Values from experiment

SiO2 (β-quartz, P6222, Z = 3) by measurement -> cell volume 119.6 Å³, or 13.29 Å³ per atom
Rb2W3SeO12 (hexagonal, layered HTO-related, P63, Z = 2, single crystal, 293 K, single-crystal X-ray diffraction) by measurement -> cell volume 549.5 Å³, or 15.26 Å³ per atom
LaSb2 (Cmce, 24 atoms per cell, powder, 300 K, X-ray diffraction) by measurement -> cell volume 724.1 Å³, or 30.17 Å³ per atom
HoB2 (P6/mmm, Z = 1, polycrystal, powder X-ray diffraction) by measurement -> cell volume 35.61 Å³, or 11.87 Å³ per atom
GeBi4Te7 (P-3m1, Z = 1, powder X-ray diffraction) by measurement -> cell volume 393.1 Å³, or 32.76 Å³ per atom
Hf (β, cubic, Im-3m, 2 atoms per cell, high-temperature phase, stable above 2033 K) by measurement -> cell volume 47.44 Å³, or 23.72 Å³ per atom
Ca2GeO4 (Ruddlesden-Popper n=1, octahedrally rotated, I41/acd, Z = 8, 24 K, synchrotron powder XRD) by measurement -> cell volume 649.4 Å³, or 11.60 Å³ per atom